| Formula | Symmetry | Case | experiment | Method | Result |
|---|---|---|---|---|---|
| YTaO₄ | I4₁/amd, tetragonal | - | YTaO4 (C2/c): linear thermal expansion coefficient = 10 10⁻⁶/K (polycrystal, 298 to 1673 K, push-rod dilatometry); YTaO4 (M' monoclinic, P2/c): standard entropy = 115.6 J/(mol K) (powder, 298 K, cryogenic heat capacity measurements) | DFT (PBEsol) | frequency of the lowest Γ-point optical mode (negative values denote imaginary frequencies) 85.70 cm⁻¹; average high-frequency dielectric constant 3.950; mean linear expansion coefficient α at 300 K 3.355 ppm/K; Grüneisen γ(300 K) 0.618; heat capacity at 300 K under constant pressure 116.82 J/(mol K); entropy S at T = 298.15 K 138.78 J/(mol K) |
| LiRuGa₂ | Fm-3m, cubic | element: Ru | - | PBEsol, harmonic, at constant volume | harmonic Cv(298 K) from PBEsol 90.0 J/(mol K) |
| Pd₂Si | Fm-3m, cubic | - | Pd2Si (P-62m): linear thermal expansion coefficient = 15.5 10⁻⁶/K | PET-OMAD-S (machine-learned potential) | frequency of the lowest Γ-point optical mode (negative values denote imaginary frequencies) 195.7 cm⁻¹; mean linear expansion coefficient α at 300 K 10.04 ppm/K; Grüneisen γ(300 K) 2.074; heat capacity at 300 K under constant pressure 69.81 J/(mol K); entropy S at T = 298.15 K 91.71 J/(mol K) |
| ordered In₀.₅Al₀.₅N | R3m, rhombohedral | - | - | PET-OMAD-S (machine-learned potential) | frequency of the lowest Γ-point optical mode (negative values denote imaginary frequencies) 134.9 cm⁻¹; mean linear expansion coefficient α at 300 K 4.069 ppm/K; linear thermal expansion coefficient perpendicular to the c axis at 300 K 4.917 ppm/K; linear thermal expansivity along c at 300 K 2.371 ppm/K; Grüneisen γ(300 K) 0.842; heat capacity at 300 K under constant pressure 35.72 J/(mol K) |
| KOH·2H2O | P4mm | - | KOH(H2O)2 (phase not stated): standard entropy = 151 J/(mol K) | PET-MAD, harmonic (on a structure that the potential relaxed and DFT didn't) | first phononic band gap edge ratio from a machine-learned interatomic potential (upper/lower, 1 when there is no gap) 1.22; zero-point vibrational energy (ZPVE) from a machine-learning interatomic potential 194.5 meV per atom; S_vib (298 K, MLIP) 148.5 J/(mol K); constant-volume heat capacity CV at 298 K (MLIP, harmonic approximation) 115.2 J/(mol K) |
| LuYH3 | Fd-3m | - | - | PBEsol, harmonic | ratio of upper to lower edge frequency of the lowest phonon band gap (PBEsol, 1 if no gap) 4.92; PBEsol zero-point energy 125.6 meV per atom; vibrational entropy at 298 K (PBEsol) 86.0 J/(mol K); harmonic Cv(298 K) from PBEsol 61.0 J/(mol K) |
| alpha-GaF₃ | - | - | standard entropy = 96 J/(mol K) (298.15 K) | DFT (PBEsol) | entropy S at T = 298.15 K 86.96 J/(mol K) |
| LaI₃ | P6₃/m, hexagonal | - | LaI3 (Cmcm): standard entropy = 214.7 J/(mol K) (298 K) | a learned potential, harmonic, on a structure that the potential relaxed and DFT didn't | first phononic band gap edge ratio from a machine-learned interatomic potential (upper/lower, 1 when there is no gap) 1; zero-point vibrational energy (ZPVE) from a machine-learning interatomic potential 16.5 meV per atom; S_vib (298 K, MLIP) 192.4 J/(mol K) |
| Li₄UO₅ | I4/m, tetragonal | - | - | PET-OMat, quasi-harmonic to first order, at constant pressure, on a structure that the potential relaxed and DFT didn't | Cp at 300 K (MLIP) 209 J/(mol K) |
| rock-salt TaC | Fm-3m | - | linear thermal expansion coefficient = 6.29 10⁻⁶/K (293 to 1373 K), heat capacity = 8.76 cal/(mol K) (298.15 K, low-temperature calorimetry), standard entropy = 10.1 cal/(mol K) (S(298.15 K) - S(0 K)) | DFT (PBE) | mean linear expansion coefficient α at 300 K 5.973 ppm/K; Grüneisen γ(300 K) 2.103; heat capacity at 300 K under constant pressure 38.04 J/(mol K); entropy S at T = 298.15 K 43.24 J/(mol K) |
| Li₂AuSn | F-43m, cubic | at 4 GPa | - | PET-OMAD-S (machine-learned potential) | frequency of the lowest Γ-point optical mode (negative values denote imaginary frequencies) 133.2 cm⁻¹; mean linear expansion coefficient α at 300 K 16.38 ppm/K; Grüneisen γ(300 K) 1.704; heat capacity at 300 K under constant pressure 91.60 J/(mol K); entropy S at T = 298.15 K 127.20 J/(mol K) |
| hexagonal CdS | - | at 1.5 GPa | CdS (P63mc) at ambient pressure: Grüneisen parameter = 0.49 (298 K), heat capacity = 47.6 J/(mol K) (300 K); CdS (hexagonal, P63mc) at ambient pressure: linear thermal expansion coefficient = 4 10⁻⁶/K (300 K); CdS (wurtzite, P63mc) at ambient pressure: standard entropy = 71 J/(mol K) (298 K) | PET-OMAD-S (machine-learned potential) | frequency of the lowest Γ-point optical mode (negative values denote imaginary frequencies) 37.10 cm⁻¹; mean linear expansion coefficient α at 300 K 2.011 ppm/K; Grüneisen γ(300 K) 0.254; heat capacity at 300 K under constant pressure 46.12 J/(mol K); entropy S at T = 298.15 K 72.70 J/(mol K) |